Calculated properties

1. monoclinic Cu2SiS3 (Cc), +1.5% biaxial strain in the (001) plane: HSE06 hybrid DFT calculated band gap 2.50 eV; vs observed: unstrained Cu2SiS3 (Cc): band gap 2.56 eV (powder)
2. orthorhombic FePt₂Zn (Pmmm, #47), spins up-up-down: HISS calculated band gap 0.00 eV
3. monoclinic SrPb₂O₂I₂ (C2/m, #12): r2SCAN meta-GGA calculated band gap 2.82 eV
4. BeAl2SiN4 (C2221): HSE06 hybrid DFT calculated band gap 5.80 eV
5. orthorhombic FrKMnF₅ (Pmmm, #47): M05-2X calculated band gap 9.49 eV
6. VMoP2 (P-3m1): r2SCAN meta-GGA calculated band gap 0.00 eV
7. KNa3U2Se6 (C2/m): HSE06 hybrid DFT calculated band gap 2.42 eV
8. triclinic C₁₄H₁₀O₄N₂ (P1̄, #2): r2SCAN+rVV10 calculated band gap 1.76 eV
9. RuInO₄, (001) surface slab, about 8 Å thick (on the ordered crystal's own axes), with S for the outermost O: HSE06 hybrid DFT calculated band gap 0.00 eV
10. Co2AgPd (P21/m): HSE06 hybrid DFT calculated band gap 0.00 eV
11. orthorhombic Ti₃Nb₂Ge₄ (Pnma, #62): r2SCAN meta-GGA calculated band gap 0.00 eV
12. monoclinic calcium thiocyanate (C2/c, #15): HSE06 hybrid DFT calculated band gap 4.59 eV
13. hexagonal barium iridate (P6₃mc, #186): HSE06 hybrid DFT calculated band gap 0.00 eV; vs observed: BaIrO3 (9R, C2/m): optical gap 0.15 eV (single crystal, approximate, gap opening below the 180 K magnetic transition)
14. CdSnS (Cmcm), at 1 GPa: HSE06 hybrid DFT calculated band gap 0.00 eV
15. tetragonal Ca₃Ag₂ (P4/mbm, #127): r2SCAN meta-GGA calculated band gap 0.00 eV
16. SrIr3B2 (P6/mmm): optB88-vdW calculated band gap 0.00 eV
17. NaLiLu2(NO3)8 (P1): GW (G₀W₀@r2SCAN) calculated band gap 7.45 eV
18. orthorhombic Pr₄Mg₅Ge₆ (Cmc2₁, #36): HSE06 hybrid DFT (remark: 4f levels left out) calculated band gap 0.00 eV
19. trigonal NaLiPaBr₆ (P3̄1c, #163): HSE06 hybrid DFT calculated band gap 3.35 eV
20. hexagonal rubidium iodide (P6₃/mmc, #194): HSE06 hybrid DFT calculated band gap 4.85 eV; vs observed: RbI (rocksalt, Fm-3m): band gap 6.1 eV
21. orthorhombic NaAuS (Ccce, #68): HSE06 hybrid DFT calculated band gap 3.16 eV
22. monoclinic ordered Hf₀.₅Ti₀.₅Ag (P2₁/m, #11), 4 + 4 superlattice: DFT (PBEsol) calculated band gap 0.00 eV
23. orthorhombic RbAg₂ZnF₅ (Immm, #71): HSE06 hybrid DFT calculated band gap 3.47 eV
24. SbP3Se6 (P21/m): GW (G₀W₀@HSE06) calculated band gap 0.74 eV